Calculated properties

formula & symmetry & system & method & result & measured \\
\hline
Y$_2$ScGaN$_4$ & No. 166 & - & PET-OMat-S (machine-learned potential) & formation energy -1.33 eV per atom & - \\
WOBr$_2$Cl$_2$ & No. 12 & - & r2SCAN+D4 & magnetic moment 0.00 μB per atom & - \\
TaW2 & Fmmm & - & LDA & density of states within about 0.2 eV of the Fermi level 0.432 states/eV per atom; mean Fermi velocity 8.250 10⁵ m/s & - \\
F5 Li2 U1 & Cmmm, No. 65 & - & r2SCAN+U & density 6.84 g/cm³ & - \\
CaSn$_2$O$_5$ & No. 63 & - & r2SCAN, averaged at 300 K & mean hole mass 4.13 mₑ & - \\
antifluorite Mg$_2$Sn & - & biaxially strained by -1% in the (001) plane & PET-OMat-S (machine-learned potential) & lowest optical phonon at the zone centre (negative if imaginary) 178.1 cm⁻¹ & - \\
ZrSnTe$_4$ & No. 36 & - & r2SCAN+rVV10 & static dielectric constant 16.3 & - \\
SeO$_2$ & No. 11 & - & r2SCAN+rVV10 & volume 15.1 Å³ per atom & SeO2 (P42/mbc): volume 14.58 Å³/atom (139 K, diffraction) \\
SrPbLuSbO$_6$ & No. 146 & - & r2SCAN & density 8.21 g/cm³; cohesive energy 5.36 eV/atom & - \\
TaSiICl7 & Pm & - & r2SCAN+rVV10 & density 3.43 g/cm³; cohesive energy 3.78 eV/atom & - \\
Ga & Cmce & +3.6% shear strain between [010] and [001] & LDA (VWN) & density of states within about 0.2 eV of the Fermi level 0.214 states/eV per atom; mean Fermi velocity 7.743 10⁵ m/s & - \\
LuCrSe$_3$ & No. 62 & - & r2SCAN+rVV10 & magnetic moment 0.60 μB per atom & - \\
brucite MgH$_2$O$_2$ & No. 164 & freestanding sheet, 3 layers thick & PBE+D3(BJ) & cleavage energy 0.62 J/m² & - \\
BaSb2O6 & P-31m & - & PBE+D3(BJ) & calculated smallest direct gap 3.281 eV & - \\
In$_2$ZrBr$_6$ & No. 225 & - & r2SCAN+rVV10 & formation energy -1.22 eV per atom & - \\
hexagonal diamond Si & - & - & PBEsol & elastic Debye temperature 621.4 K & Si (Fd-3m): Debye temperature 645 K (compiled low-temperature limit) \\
BaTa$_2$O$_6$ & No. 123 & - & r2SCAN & formation energy -3.21 eV per atom & - \\
Li2TlLuO4 & Pmc21 & - & r2SCAN & volume 12.0 Å³ per atom & - \\
Cd$_3$Zn$_2$(PO$_4$)$_2$ & No. 14 & - & an independent-particle absorption spectrum (r2SCAN+rVV10, shifted to HSE06's gap) & birefringence at 589 nm 0.976; refractive index at 589 nm 2.52; calculated height of the onset of absorption above the band gap 0.34 eV & - \\
LiCu3 & Pm-3m & - & PET-OMAD-S (machine-learned potential) & shear modulus (Hill average) 41.52 GPa; Young's modulus (Hill average) 110.1 GPa; highest zone-centre vibration of the computed cell 427.9 cm⁻¹; energy of mixing from Li and Cu in the Fm-3m structure -3.289 meV/atom; Poisson's ratio (Hill average) 0.326; longitudinal speed of sound in a polycrystal 4.730 km/s & - \\
rock-salt NaF & Fm-3m & - & LDA & formation energy -2.99 eV per atom & formation enthalpy -574 kJ/mol (298 K) \\
CoSc$_7$Cl$_{12}$ & No. 148 & - & r2SCAN & mean lattice thermal conductivity with one isotope of each element at 300 K by the Boltzmann equation in r2SCAN 1.68 W/(m K); share of the heat-carrying phonons' scattering that is by four-phonon collisions at 300 K by the Boltzmann equation in r2SCAN 6 % & - \\
TiNb$_2$CN$_2$ & No. 187 & - & PBEsol & phonon-limited resistivity at 300 K 34.0 μΩ cm & - \\
Ge2Br3Cl & P21 & - & optB86b-vdW & volume 29.0 Å³ per atom & - \\